{"formula": "IrSn", "sg": "P-62m, #189", "xc": "DFT (r2SCAN)", "net moment [μB/atom]": 0.0}
{"formula": "Sr7Co2O10", "sg": "Immm, #71", "xc": "DFT (r2SCAN)", "largest atomic moment [μB]": 2.56, "magnetisation [T]": 0.00, "lead of parallel spins over the best other order [meV per magnetic atom]": -134}
{"formula": "CsCl-type ruthenium monosilicide", "case": "-1.5% axial strain in the [110] direction", "xc": "DFT (PBEsol)", "remark": "doubtful", "density of states within about 0.2 eV of the Fermi level [states/eV per atom]": 0.118}
{"formula": "AlB3N4", "sg": "P-4m2", "case": "-1.5% biaxial strain in the (100) plane", "xc": "DFT (PBEsol)", "lattice constant c [Å]": 7.660, "density [g/cm³]": 3.559, "mean distance to the nearest neighbour [Å]": 1.605, "shortest distance from Al to its first shell of neighbours [Å]": 1.801, "longest distance from Al to its first shell of neighbours [Å]": 1.810, "strain normal to the (100) plane [%]": 0.467}
{"formula": "PbLaSe", "sg": "P4/nmm, #129", "xc": "DFT (r2SCAN)", "energy of formation [eV/atom]": -1.5}
{"formula": "LiGaGeO4", "sg": "P4122, #91", "xc": "r2SCAN+rVV10", "hole mass in the heaviest direction [mₑ]": 4.86, "holes' distance to the next band at their edge [eV]": 0.06, "electrons' least distance to the next band, among the states near their edge [eV]": 2.07, "holes' least distance to the next band, among the states near their edge [eV]": 0.00, "distance from the electrons' edge to the other spin's [eV]": 0.00, "distance from the holes' edge to the other spin's [eV]": 0.00}
{"formula": "Sr2CrOsO6", "sg": "I4/m, #87", "experiment": "Sr2CrOsO6 (R-3): ordered moment 2.03 μB (for Cr, give or take 0.3, at 2 K, by neutron diffraction, on a powder); Sr2CrOsO6 (R-3): saturation moment per atom 0.022 μB (polycrystal, 4.5 K, vibrating-sample magnetometry up to 35 T)", "xc": "DFT (r2SCAN)", "largest atomic moment [μB]": 2.21, "magnetisation [T]": 0.00, "lead of parallel spins over the best other order [meV per magnetic atom]": -273}
{"formula": "CsBi3Se5", "sg": "Pnma", "xc": "DFT (r2SCAN)", "electronic permittivity": 10.66}
{"formula": "zinc-blende SiGe", "sg": "F-43m, #216", "case": "biaxially strained by -1.6% in the (001) plane", "xc": "Tersoff (force field)", "lowest optical phonon at the zone centre (negative if imaginary) [cm⁻¹]": 447.7}
{"formula": "LiMnCl3", "sg": "C2/m", "xc": "r2SCAN+U", "net moment [μB/atom]": 0.0}
{"formula": "Tl2CdGeTe4", "sg": "I-42m, #121", "xc": "hybrid DFT (HSE06)", "calculated band gap [eV]": 0.7}
{"formula": "SnO:Li (N_Li = 10^19.6 cm⁻³, T_growth = 680 °C, anion share = 1)", "xc": "r2SCAN", "remark": "in holes, at the solubility limit", "log10 of the doping limit per cm³": 20.20}